Simulation summary

We ran DFT-r2SCAN on Pd$_{7}$GaAs$_{2}$ in I4/mmm and found that its formation enthalpy is -0.4 eV per atom. We ran DFT-r2SCAN on Sc$_{4}$Ir$_{2}$ZnGa in R$\bar{3}$m and found that its G is 52.7 GPa, its elastic modulus (E) is 139 GPa, its Poisson's ratio ν is 0.32, its mass per unit volume is 8.33 g/cc, its modulus of hydrostatic compression is 129 GPa and its universal anisotropy index (5G_V/G$_{R}$ + K$_{V}$/K$_{R}$ − 6) is 0.38. When a C$_\text{N}$-Li$_\text{Al}$ pair in AlN is calculated with DFT-HSE06 (remark: C_N–Li_Al(+3) can rearrange into a lower defect; C_N–Li_Al(+2) has rearranged away from the named sites; C_N–Li_Al can rearrange into a lower defect), the (3+/2+) defect level above the top of the valence band is 1.17 eV and the (3+/2+) defect level below the bottom of the conduction band is 4.43 eV. When Pt5PbSi in P4/mmm is calculated with r2SCAN with spin–orbit coupling (remark: The undoped crystal's own electrons and holes change the coefficient by 10 μV/K or more up to 10²¹ per cm³ at 300 K, up to 10²¹ at 600 K and up to 10²¹ at 900 K, and the second set's often at heavier doping and lower temperature too. Those values, of which some even have their sign reversed, hang on the overlap, and on giving electrons and holes the same relaxation time. HSE06 gives these bands no gap), the intrinsic Seebeck coefficient at 300 K with DOS scattering is -2 μV/K, the intrinsic Seebeck coefficient at 600 K with DOS scattering is -1 μV/K and the intrinsic Seebeck coefficient at 900 K with DOS scattering is -7 μV/K. When NaPuBr6 in R-3 is calculated with r2SCAN+rVV10, the formation enthalpy is -1.4 eV per atom. We ran DFT-PBEsol on In$_{2}$Al$_{3}$N$_{3}$P$_{2}$ in R3m and found that its formation enthalpy is -0.4 eV per atom. We ran DFT-r2SCAN on SrWO$_{4}$ in P2$_{1}$/c and found that its ΔE(VB1–VB2) is 0.00 eV. We ran DFT-r2SCAN on EuPd$_{3}$Al$_{2}$ in P6/mmm and found that its per-atom electron population of the occupied Al(3p) states is 2.0 and its centroid of the occupied Al 3p PDOS (E$_{F}$ = 0) is -3.32 eV. We ran DFT-r2SCAN on YNiAl$_{4}$(112) surface in Cmcm (terminated by Al over Ni) and found that its change in distance of the outermost Al atoms from the slab midplane on relaxation is -0.05 angstrom. We ran r2SCAN with HSE06 band edges on a Mg$_\text{i}$ center in low clinoenstatite MgSiO$_{3}$ (remark: further charges may be stable) and found that its zero-phonon line for hole capture in charge state 0 is 4.76 eV, its lattice relaxation energy for hole capture by the 0 charge state is 2.72 eV, its E$_{em}$ (radiative h⁺ capture, initial charge 0) is 2.05 eV and its emission FWHM at 300 K for hole capture in charge state 0 is 1.06 eV. When HgNp$_{2}$I$_{6}$ in P$\bar{3}$1m is calculated with r2SCAN+rVV10, the energy offset ΔE to the next same-spin valence band is 0.40 eV. When Fe4CoNi15 in P4/mmm (at 3 GPa) is calculated with DFT-r2SCAN, the N(E) within ~0.4 eV of E$_{F}$ is 0.709 states/eV per atom, the spin polarisation near the Fermi level is -59.89 % and the max. atomic spin moment m$_{s}$ is 3.195 μB. We ran DFT-HSE06 on FePtCl6 in C2/c and found that its size of the largest magnetic moment inside any iron atomic sphere is 3.61 μB. We ran DFT (LDA) on Hf$_{2}$ZrSe$_{2}$Te$_{4}$ in P3m1 and found that its formation enthalpy is -1.0 eV per atom. When HfSiS in P4/nmm is calculated with DFT-r2SCAN, the calculated band gap in the presence of spin-orbit coupling is 0.00 eV. Experiment gives HfSiS (P4/nmm) a band gap of 0 eV (PbFCl-type tetragonal, metallic, no gap). When NiCoGeO4 in Imma (at 600 K) is calculated with r2SCAN+U, the phonon frequency at which cumulative κ$_{lat}$ reaches 50% of the total is 84 cm-1 and the phonon frequency at which cumulative κ$_{lat}$ reaches 90% of the total is 186 cm-1.